DFT results

NaSiPS (I2<sub>1</sub>2<sub>1</sub>2<sub>1</sub>, #24) was studied in HSE06 hybrid DFT, where its theoretical direct band gap equals 2.60 eV.

Na<sub>4</sub>Cu<sub>2</sub>S<sub>3</sub> (C2/m, #12) was studied in HSE06 hybrid DFT, where its theoretical direct band gap equals 2.57 eV.

Within r2SCAN+rVV10, PbBi<sub>2</sub>ZnTe<sub>5</sub> (R3m, #160) is found to have a theoretical direct band gap of 0.65 eV.

Within HSE06 hybrid DFT, KTlSe2 (I4/mcm) is found to have a theoretical direct band gap of 2.01 eV.

Within HSE06 hybrid DFT, MgCd<sub>2</sub>MnTe<sub>4</sub> (I-42m, #121) is found to have a theoretical direct band gap of 2.32 eV.

Within HSE06 hybrid DFT, YCu<sub>3</sub>S<sub>3</sub> (R-3, #148) is found to have a theoretical direct band gap of 2.54 eV. Experimentally, YCu3S3 (trigonal, P-3) has a band gap of 1.78 eV (conductivity).

K2ZnBr4 (P21/m) was studied in HSE06 hybrid DFT, where its theoretical direct band gap equals 4.96 eV.

Gd<sub>2</sub>NiCoO<sub>6</sub> (R-3, #148) was studied in r2SCAN+U, where its theoretical direct band gap equals 1.13 eV.

K<sub>2</sub>PtAs<sub>2</sub> (Cmcm, #63) was studied in HSE06 hybrid DFT, where its theoretical direct band gap equals 1.96 eV.

Within r2SCAN meta-GGA, Mg2NF (I41/amd) is found to have a theoretical direct band gap of 2.98 eV.

KLi2BAs2 (I4/mmm) was studied in HSE06 hybrid DFT, where its theoretical direct band gap equals 2.03 eV.

Within HSE06 hybrid DFT, Li3AuTe2 (No. 167) is found to have a theoretical direct band gap of 2.66 eV.

Ca<sub>3</sub>LaMn<sub>3</sub>O<sub>9</sub> (P1, #1) was studied in r2SCAN+U, where its theoretical direct band gap equals 1.32 eV.

GaAlN<sub>2</sub> (Pna2<sub>1</sub>, #33) was studied in HSE06 hybrid DFT, where its theoretical direct band gap equals 4.41 eV, its D<sub>calc</sub> equals 4.77 g/cm3 and its E<sub>compound</sub> − E<sub>competing</sub> phases equals 2 meV per atom.

Within HSE06 hybrid DFT, K<sub>2</sub>SiSb<sub>2</sub> (Ibam, #72) is found to have a theoretical direct band gap of 1.13 eV.

Within HSE06 hybrid DFT, Ba<sub>2</sub>MgSeO<sub>6</sub> (Fm-3m, #225) is found to have a theoretical direct band gap of 2.71 eV.

KCuF<sub>4</sub> (I4/mcm, #140) was studied in HSE06 hybrid DFT, where its theoretical direct band gap equals 4.16 eV.

LiFePO5 (C2/m) was studied in r2SCAN+U, where its theoretical direct band gap equals 2.03 eV.

RbBaGdH6 (Imm2) was studied in r2SCAN meta-GGA, where its theoretical direct band gap equals 1.09 eV.

Within HSE06 hybrid DFT, CuNbOCl<sub>4</sub> (P4/n, #85) is found to have a theoretical direct band gap of 1.76 eV.

Within HSE06 hybrid DFT, Cs<sub>3</sub>GaF<sub>6</sub> (I4/m, #87) is found to have a theoretical direct band gap of 8.36 eV.

Within HSE06 hybrid DFT, disilver telluride (Pnma, #62) is found to have a theoretical direct band gap of 0.41 eV.

Within HSE06 hybrid DFT, β-GaS (P63/mmc) is found to have a theoretical direct band gap of 2.71 eV. In the lab, it shows a smallest direct gap of 2.92 eV (modulated reflectance at room temperature).

Within HSE06 hybrid DFT, Sr<sub>2</sub>LaNbO<sub>6</sub> (P2<sub>1</sub>, #4) is found to have a theoretical direct band gap of 5.33 eV.

Cd<sub>4</sub>Br<sub>3</sub>Cl<sub>5</sub> (R3m, #160) was studied in HSEsol, where its theoretical direct band gap equals 4.33 eV, its D<sub>calc</sub> equals 4.34 g/cm3 and its E<sub>compound</sub> − E<sub>competing</sub> phases equals 2 meV per atom.

Within HSE06 hybrid DFT, AgIn<sub>2</sub>PS<sub>2</sub> (I-4m2, #119) is found to have a theoretical direct band gap of 1.19 eV.

K<sub>2</sub>TlSbS<sub>3</sub> (Cm, #8) was studied in HSE06 hybrid DFT, where its theoretical direct band gap equals 3.17 eV.

Within HSE06 hybrid DFT, K<sub>5</sub>CuSb<sub>2</sub> (P6<sub>3</sub>/mmc, #194) is found to have a theoretical direct band gap of 1.16 eV.

Within HSE06 hybrid DFT, Cu<sub>2</sub>ThN<sub>2</sub> (P-3m1, #164) is found to have a theoretical direct band gap of 1.94 eV.

TlAgAlF5 (Amm2) was studied in r2SCAN meta-GGA, where its theoretical direct band gap equals 3.63 eV.

CsCuZn<sub>2</sub>Se<sub>3</sub> (P4<sub>2</sub>/mmc, #131) was studied in HSE06 hybrid DFT, where its theoretical direct band gap equals 1.25 eV, its D<sub>calc</sub> equals 5.30 g/cm3 and its E<sub>compound</sub> − E<sub>competing</sub> phases equals 53 meV per atom.

Within r2SCAN meta-GGA, Li<sub>2</sub>GeSiO<sub>5</sub> (Cm, #8) is found to have a theoretical direct band gap of 4.49 eV.